First-principles data

δ1-molybdenum mononitride / r2SCAN / zero point swelling 0.61 % of volume / volume at 300 K 10.18 Å³/atom / density at 300 K 8.97 g/cm³ / static bulk modulus 366 GPa / bulk modulus at 0 K 358 GPa / bulk modulus at 300 K 352 GPa; vs measured: MoN (P63mc): volume = 10.01 Å³/atom (diffraction); MoN (hexagonal delta, P63mc): bulk modulus = 335 GPa (powder, synchrotron XRD in diamond-anvil cell); MoN (hexagonal): density = 9.2 g/cm³ (298 K)
Pd2CoNiSb8 (P-1, no. 2), +1.5% biaxial strain in the (001) plane, other dimensions held / PBEsol / density of states within about 0.4 eV of the Fermi level 0.487 states/eV per atom / energy relative to the unstrained cell 7.143 meV/atom / mean in-plane stress, positive in tension 3.374 GPa
Ca3GaN (Pm-3m, no. 221) / r2SCAN / absorption of a small sphere in water (400 to 700 nm) 19 μm²/μm³ / absorption of a small sphere in water (700 to 1350 nm) 20 μm²/μm³
LaYIn2 (Pmmm) / r2SCAN / energy of formation -0.64 eV/atom
ZnGaAlSiAs4 (I-4, no. 82) / HSEsol, of the electrons alone, at long wavelengths / birefringence 0.008 / refractive index 3.136
V2O3(SeO3)2 (P21/c, no. 14), nitrogen atom occupying an oxygen lattice site, site 4e at 0.06 0.54 0.84 / HSE06 (remark: further charges may be stable) / transition level above valence band (+3/+2) 0.38 eV / transition level below conduction band (+3/+2) 2.92 eV / transition level above valence band (+2/+1) 1.66 eV / transition level below conduction band (+2/+1) 1.64 eV / transition level above valence band (+1/-1) 2.02 eV / transition level below conduction band (+1/-1) 1.28 eV
In4Al2P5As (P3m1, no. 156) / PBEsol / mean electron mass 0.08 m_e
Sr2Cu4ZnGe3 (P-4m2, no. 115) / r2SCAN / permittivity at 633 nm (ε1) -7.4 / permittivity at 633 nm (ε2) 13